DFT results

Task: estimate the PET-MAD-S 1.6 (machine-learned potential) result for TiVC2 in P-4m2.
Answer: lowest optical-branch frequency at the BZ center (negative for an imaginary mode) 229.2 1/cm

Q: What does r2SCAN, of the electrons alone, at long wavelengths give for Rb₂BaSnF₆ in R3?
A: The refraction index is 1.555 and the birefringence Δn is 0.003.

Q: What does r2SCAN meta-GGA give for beta-dimagnesium silicide (+1% biaxial strain in the (110) plane, other dimensions held)?
A: The calculated Eg^dir is 2.349 eV.
As measured, unstrained Mg2Si (fluorite, Fm-3m) has a smallest direct gap of 2.1 eV (Γ15 to Γ1 transition, from optical spectra).

Q: What does PBEsol+DMFT at 600 K, paramagnetic give for kotoite-type manganese orthoborate (double counting: following, kelvin: 600)?
A: The DMFT band gap in the paramagnetic phase is 4.6 eV, the largest long-lived local moment along one axis in paramagnetic DMFT is 4.9 μ_B and the highest DMFT-calculated instantaneous local moment along the quantization axis is 4.88 μ_B.

Task: estimate the HSE06 hybrid DFT result for TlMn₃O₆ in C2/m.
Answer: calculated E_gap 1.88 eV

Task: estimate the PBE0@PBE result for hexagonal Na3Sb in P63/mmc.
Answer: calculated Eg^dir 1.600 eV
In experiments on it, the band gap is 1.1 eV (hexagonal, Na3As type, n-type).

Task: estimate the r2SCAN meta-GGA result for MgRh2Tl in I4/mmm.
Answer: density 11.17 g/cm^3, cohesive energy Ec 3.96 eV atom⁻¹ and D(EF) 0.37 per eV per atom

Task: estimate the PET-OMat-S (machine-learned potential) result for boron nitride in F4̄3m (+1.5% uniaxial strain along [110]).
Answer: average volume per atom 6.0 Å3/atom
When unstrained BN (F-43m) is measured, the volume is 5.91 Å³/atom (diffraction).

Task: estimate the r2SCAN meta-GGA result for Ca₂InNbO₆ in P2₁/c.
Answer: conduction-band density of states effective mass 1.03 mₑ, electron effective mass in the lightest direction 0.81 mₑ, maximum directional electron effective mass 1.57 mₑ, interband spacing to the next-higher band at the electron band edge 0.44 eV, DOS effective mass md* for holes 11.90 mₑ and hole effective mass in the lightest direction 4.22 mₑ

Q: What does r2SCAN+rVV10 give for Rb₂Te₅ in C2/m (remark: without LO-TO splitting)?
A: The ω_max(Γ) is 168 1/cm.

Q: What does PET-OMAD-S (machine-learned potential) give for NbTa₅C₆ in P3̄m1?
A: The c44 is 203.2 GPa.

Task: estimate the r2SCAN+rVV10 result for AuBr3 in P21/c.
Answer: ΔHf -0.16 eV atom⁻¹
Experiment gives AuBr3 (P21/c) a formation enthalpy of -53.26 kJ/mol (298 K).

Q: What does PET-OMat-S (machine-learned potential) give for W₂Al₃ in I4/mmm?
A: The lowest optical-branch frequency at the BZ center (negative for an imaginary mode) is 99.92 1/cm.

Q: What does PBE+D3(BJ)-ATM give for a (112̄0)-oriented surface of wurtzite aluminium arsenide (12.0 Å film)?
A: The calculated E_gap is 1.56 eV.
When bulk AlAs (F-43m) is measured, the band gap is 2.16 eV (298 K).

Q: What does PET-OMat-S (machine-learned potential) give for D022 titanium trialuminide (at 3 GPa)?
A: The lowest optical-branch frequency at the BZ center (negative for an imaginary mode) is 207.6 1/cm.

Q: What does r2SCAN+D4 give for AsOBr₃ in Pnma?
A: The density is 3.78 g/cm^3 and the decomposition energy (negative if stable) is 86 meV per atom.